Values from experiment

formula	unit cell volume (experimental) [Å³]
Na2Y2B2O7 (P21/c, 52 atoms per cell, diffraction)	597.6